Computed values

formula	space group	system	expt.	functional	result
RbHgCl2	Cmmm	-	-	HSE06	calculated Eg 2.95 eV
rocksalt scandium monosulfide	Fm-3m	-	volume = 17.23 Å³/atom (diffraction)	PBE	V/N 17.8 Å3/atom
hexagonal magnesium diboride	-	10 GPa	-	WC	D(E) averaged from about 0.2 eV below to about 0.2 eV above EF 0.228 states/eV per atom; average Fermi velocity 8.538 10⁵ m/s
Cs2HgSe2	Pbam	-	-	r²SCAN+rVV10	formation energy -1.05 eV atom⁻¹
Ra4Ba2Au3As3	P-3m1	-	-	HSE06	calculated Eg 0.97 eV
K3Au3Sb2	R-3m	-	-	HSE06	calculated minimum direct band gap 1.42 eV
K2Sn2BiAs	Pmn2_1	-	-	HSE06	formation energy -0.35 eV atom⁻¹
Ca2BeAsP	Cmc21	-	-	HSE06	calculated Eg 0.26 eV